Simulation summary

DFT-PBEsol gives NiCo5Ge3 (#193) (under 4 GPa) a volume of 11.0 Å³ per atom.

DFT (r2SCAN) predicts that ScFe6Ge6 (#191) has a plasma frequency of 2.27 eV, a rms Fermi velocity of 2.53 ×10⁵ m/s, a resistivity times mean free path of 25.8 ×10⁻¹⁶ Ω m², a lowest plasma frequency of 2.16 eV, a highest plasma frequency of 2.47 eV and a resistivity times mean free path along best axis of 23.6 ×10⁻¹⁶ Ω m².

r²SCAN+rVV10 predicts that a film of orthorhombic ZrSi(001) on orthorhombic Ca2Si(001) (remark: this method failed a lab check: work of separation) has a work of separation of 1.44 J/m².

DFT (r2SCAN) predicts that double perovskite La2ZnIrO6 has a shear modulus of 49.7 GPa, a Young's modulus of 136 GPa, a Poisson ratio of 0.37, a density of 8.32 g/cm³, a hydrostatic bulk modulus of 168 GPa and a universal anisotropy index of 0.67.

DFT (r2SCAN) predicts that LaFeCN (P4/nmm) has a volume of 12.7 Å³ per atom.

r²SCAN+U gives NaLi2NpBr6 (R3) a mean Bader basin volume (Na) of 9.9 Å³, a mean Bader basin volume (Li) of 4.1 Å³, a mean Bader basin volume (Np) of 22.6 Å³ and a mean Bader basin volume (Br) of 40.6 Å³.

hybrid DFT (HSE06) predicts that the (100) facet of IrSiTe (#14) (outermost layer Te, subsurface Ir, from the bulk band edges) has a surface ionization energy of 5.48 eV.

DFT-PBE predicts that LiNO3 (lithium nitrate) (#167) has a volume of 10.1 Å³ per atom.

LAK predicts that LiSrBO3 (#14) has a lattice constant a of 6.565 Å, a lattice constant b of 6.700 Å, a lattice constant c of 7.773 Å and a cell angle β of 123.05 degrees. In experiments on it, a = 6.476, b = 6.684 Å (diffraction, on the paper's own axes).

a dielectric-dependent hybrid with spin–orbit coupling gives the β-Ga1.75Al0.25O3/β-Ga1.75In0.25O3 heterojunction, strained to β-Ga1.75Al0.25O3 (010) (remark: this method failed a lab check: barrier for holes) a hole barrier from the first layer into the second of 0.048 eV.

r²SCAN+U predicts that LaCoTcO6 (#149) has a distance to the next valence band of its spin of 0.84 eV.

DFT (r2SCAN) gives Ba4AgTa3O12 (Im-3m) an electron density of states mass of 4.7 m_e, an effective density of conduction states at 300 K of 2.6e+20 per cm³, a distance to the next conduction band of 0.00 eV, a hole mass of 0.87 m_e, a hole density of states mass of 5.9 m_e and an effective density of valence states at 300 K of 3.6e+20 per cm³.

PBEsol+DMFT predicts that Ti3Te2Se (#155) (at the lattice parameters of Zr3Te2Se) has a calculated band gap of 0.00 eV.

r²SCAN+rVV10 gives CoMnSe4 (#10) a magnetisation of 0.26 T and a spin polarisation at Fermi level of 16 %.

DFT (r2SCAN) predicts that C15 NbCr2 (Fd-3m) has a rms displacement along one axis at 298 K (Nb) of 0.065 Å and a rms displacement along one axis at 298 K (Cr) of 0.065 Å.

evGW0 gives BaAg2F4 (#88) a calculated band gap of 4.82 eV.

SevenNet-0 (machine-learned potential) gives LaPt2Ga2 (P4/nmm) a formation energy of -1.01 eV per atom.

r²SCAN+rVV10 gives the (110) facet of SnGeS3 (#14) (outermost layer Sn, subsurface S) a tensile surface stress averaged over directions of 0.1 N/m.

DFT (r2SCAN) gives ordered NiSn0.5Ge0.5 (#57) a density of 8.44 g/cm³, an energy above competing phases of 16 meV/atom, a cohesive energy of 4.33 eV/atom and a states at Fermi level of 0.49 per eV per atom.

DFT (r2SCAN) gives SrLa2Ir (#166) a nearest neighbours (La–Ir) of 2.87 Å and a nearest neighbours (Sr–Sr) of 4.25 Å.

DFT (r2SCAN) gives ZrTi2Nb (#51) a volume of 19.0 Å³ per atom.

r²SCAN+rVV10 gives amorphous Si0.43N0.29H0.28 (2.331 g/cm3) (remark: a learned potential made the glass; this method failed its lab check; its conductivities tend to be low) a Allen-Feldman thermal conductivity (600 K) of 0.925 W/(m K).

DFT (r2SCAN) gives the (001) facet of Mg4Ag2In5 (#10) (outermost layer a half-occupied layer of In, subsurface MgIn) a surface energy of 0.65 J/m².

r²SCAN+rVV10 gives Tl3Pb2CrSe6 (#12) a site moments (Cr) of 2.77 μB.